First-principles data

formula, space group, case, expt., theory, computed band gap Eg [eV]
Al2BP3, I-4m2, -, -, AM05, 0.8
InAlO₃, #161, -, -, HSE06@PBE, 4.1
half-Heusler ZrCoAs, -, -, -, HSEsol, 1.9
MoNbAlC, #187, -, -, LDA, 0.0
Cd₂SeCl₂, #164, -, -, HSE06, 2.1
LaHfN2F, Imma, -, -, HSE06, 2.4
ordered Mg₀.₇₅Zn₀.₂₅O, #221, (001)-plane biaxial strain: -3%, -, GW (G₀W₀@PBE), 4.5
CoIrSi₄, #123, -, -, PBE, 0.0
YMgNi2Ga2, P6/mmm, -, -, r²SCAN, 0.0
B8 BeTe, -, -, BeTe (F-43m): band gap = 2.8 eV (indirect), HSE06, 0.0
CsInTe3, P21/c, -, -, HSE06, 1.9
KCd(CO₃)F, #187, -, "optical gap = 5.46 eV (powder, UV-vis diffuse reflectance)", DD-r2SCANH with spin-orbit coupling, 6.3
TlCuHfSe₃, #63, -, -, HSE06, 1.2
MoTcO₄Cl₂, #11, -, -, r2SCAN+rVV10, 1.2
La₃Ac₃Sb₂Se₆, #146, -, -, HSE06, 1.1
Cu₂BeSiSe₄, #31, -, -, HSE06, 1.9